compound	symmetry	case	lab value	functional	remark	result
BaMg5Sb4	R3m	-	-	HSEsol	-	energy of formation -0.67 eV per atom
HfSrNaSbO₆	F4̄3m, cubic	-	-	r2SCAN with independent particles and HSE06's gap, where absorption reaches 1 per μm	0.94 eV above the gap	photon energy at which absorption reaches 1 per μm 6.40 eV
Sc3Hg4C	Immm	-	-	r2SCAN	-	net moment 0.12 μB per atom
IrLuSi	Pnma, orthorhombic	-	-	PBE	-	bulk modulus 157 GPa
ThCeN₃H	P3m1, trigonal	-	-	r2SCAN+rVV10	-	density 8.53 g/cm³; cohesive energy 5.97 eV/atom
Si: the Si(001) surface with 3 Ge added, structure 274d1b	-	-	-	PBEsol	-	energy from the start -1.14 eV
face-centered cubic platinum	-	-	electron–phonon coupling constant = 0.6 (empirical, from tunnelling, Tc and specific heat)	r2SCAN	-	electron-phonon coupling constant λ 0.704; electrons' mean free path at 300 K 5.011 nm
Mg₃NF₃	Pm3̄m, cubic	+2.4% (111) biaxial strain	-	PBE	-	lowest optical phonon at the zone centre (negative if imaginary) 181.8 cm⁻¹
MgLi₂Sb	F4̄3m, cubic	-	-	r2SCAN	the magnetic order is undecided	largest atomic moment 0.17 μB; magnetisation 0.10 T; size of the spin polarisation at Fermi level 28 %
GaSrGeH	P3m1, trigonal	-	-	PET-OMAD-S (machine-learned potential)	-	volume 18.5 Å³ per atom
nickeline (nickel monoarsenide)	-	-1% (0001) biaxial strain	unstrained NiAs (NiAs type, P63/mmc): a = 3.6, c = 5 Å; unstrained NiAs (niccolite, P63/mmc): density = 7.57 g/cm³ (273 K)	PBEsol	-	lattice constant a 3.564 Å; lattice constant c 4.988 Å; density 8.086 g/cm³; mean distance to the nearest neighbour 2.406 Å; shortest distance from Ni to its first shell of neighbours 2.406 Å; longest distance from Ni to its first shell of neighbours 2.494 Å
RhTeCl	C2/m, monoclinic	-	band gap = 0.7 eV (295 K, transmission EELS excitation onset)	HSE06	-	computed least direct gap 1.93 eV
Pb₂K₂O₃	I2₁3, cubic	spin-unpolarized	-	PBE	-	energy of formation -1.25 eV per atom
RbTeO₂F	P2₁/m, monoclinic	-	-	r2SCAN with independent particles and HSE06's gap, at 589 nm	-	birefringence at 589 nm, if that lies below the direct gap 0.169; refractive index at 589 nm, if that lies below the direct gap 1.73
CsLaTe2	R-3m	-	-	PBE	-	density 4.96 g/cm³; energy above competing phases -86 meV/atom; cohesive energy 3.95 eV/atom
CoO (cobaltous oxide)	P4₂/mnm, tetragonal	-	-	a test of r2SCAN+U+rVV10's magnetic order (no splitting calculated)	-	mean altermagnetic splitting in HSE06 0.000 eV
Mo₂WTa₂	Fmmm, orthorhombic	-	-	r2SCAN	-	density of states within about 0.2 eV of the Fermi level 0.529 states/eV per atom
Ca3Au4Zn2Ga5	Immm	-	-	r2SCAN	-	energy of formation -0.56 eV per atom
alpha-MoSi2	I4/mmm	-	-	r2SCAN, from the optical spectrum	-	plasma energy of the free electrons 2.31 eV
Tl₂SiF₆ (thallium fluorosilicate)	Fm3̄m, cubic	-	-	GLLB-SC	-	computed band gap 8.09 eV
Cu₂Sb (dicopper antimonide)	I4/mmm, tetragonal	-	Cu2Sb (P4/nmm): volume = 16.28 Å³/atom (diffraction)	r2SCAN	-	volume 16.1 Å³ per atom
PdLaGe	Imm2, orthorhombic	(051) facet	-	r2SCAN	-	surface energy 1.10 J/m²
MoW	P4/nmm, tetragonal	-	-	PBEsol	-	lattice constant a 3.142 Å; lattice constant c 6.286 Å; density 14.97 g/cm³; mean distance to the nearest neighbour 2.718 Å
ScInN2	P4/mmm	(110) surface, 4.6 Å film	-	PBEsol	-	surface ionization energy 3.85 eV